Values from experiment

Experiments find that GaV4S8 (rhombohedral distorted lacunar spinel, R3m, hexagonal axes, Z = 3, 30 K, hexagonal setting, single crystal X-ray diffraction) has a volume of the conventional unit cell of 671.1 Å³.
Experiment gives MnO2 (λ, Fd-3m, 48 atoms per cell, powder, X-ray diffraction) a volume of the conventional unit cell of 517.8 Å³.
Experiments find that ErAgSe2 (P212121, Z = 4, diffraction) has a volume of the conventional unit cell of 395.1 Å³.
Experiment gives K2ScSi2O6F (P42/mnm, Z = 4, 293 K, diffraction) a volume of the conventional unit cell of 669.4 Å³.
Experiment gives Mo2SBr2 (Cmcm, Z = 12, single crystal, 297 K, single-crystal X-ray diffraction) a volume of the conventional unit cell of 1352 Å³.
Experiments find that NaAgO (I4/mmm, 24 atoms per cell) has a volume of the conventional unit cell of 418.4 Å³.
Experiments find that CaVSi4H8O15 (Pnma, Z = 4, diffraction) has a volume of the conventional unit cell of 1281 Å³.
Experiments find that BeH2O2 (P212121, 20 atoms per cell, 245 K, diffraction) has a volume of the conventional unit cell of 147.8 Å³.
Experiments find that BH3OF4 (P-1, Z = 2, diffraction) has a volume of the conventional unit cell of 177.2 Å³.
Experiments find that K2SO3 (P-3m1, 12 atoms per cell, cell quoted from ICSD 60762) has a volume of the conventional unit cell of 211.1 Å³.
Experiments find that YbAgGe (hexagonal ZrNiAl-type, P-62m, Z = 3, 300 K, diffraction) has a volume of the conventional unit cell of 178.2 Å³.
Experiments find that Zr6Co16Si7 (Th6Mn23 type (G phase), Fm-3m, 116 atoms per cell) has a volume of the conventional unit cell of 1500 Å³.
Experiment gives Lu2Co17 (Th2Ni17 type, P63/mmc, Z = 2) a volume of the conventional unit cell of 476.7 Å³.
Experiments find that HoPt (Pnma, 8 atoms per cell, polycrystal, diffraction) has a volume of the conventional unit cell of 171.1 Å³.
Experiment gives CsSiBiS4 (P21/c, 28 atoms per cell, 153 K, diffraction) a volume of the conventional unit cell of 783.3 Å³.
Experiment gives Ca2Al2SiO7 (melilite, P-421m, 24 atoms per cell, 298 K, X-ray diffraction) a volume of the conventional unit cell of 299.7 Å³.